DFT results

r2SCAN+U predicts that triclinic CoGaF7 in P-1 has a ρ of 4.06 g/cm^3.

isotropic Eliashberg theory in r2SCAN predicts that tetragonal Ti2TcIn in P4/mmm has a Tc (iso. Eliashberg, r2SCAN) of 0.0 K.

r2SCAN meta-GGA predicts that tetragonal Ba4Nb2WMoO12 in I41/amd has a largest local moment of 1.30 μB, a μ_0M_s of 0.00 T and an abs(P(EF)) of 0.0 %.

r2SCAN meta-GGA predicts that tetragonal Ca3Cd3H2 in P4mm has an E_f of -0.44 eV/atom.

r2SCAN meta-GGA gives tetragonal RbNaMn2P2 in P4mm an atomic volume of 23.1 Å3/atom.

r2SCAN+rVV10 predicts that orthorhombic NaBe2(BO3)F2 in Ccc2 has a calculated VBM–CBM gap of 6.05 eV.

Stillinger-Weber (force field) gives wurtzite GaN in P63mc (-2.25% biaxial strain in the (0001) plane) an atomic volume of 11.1 Å3/atom. In experiments on unstrained GaN (P63mc), the volume is 11.52 Å³/atom (diffraction).

revPBE gives CaAl2Si2-type BaCd2As2 in P-3m1 an atomic volume of 29.1 Å3/atom.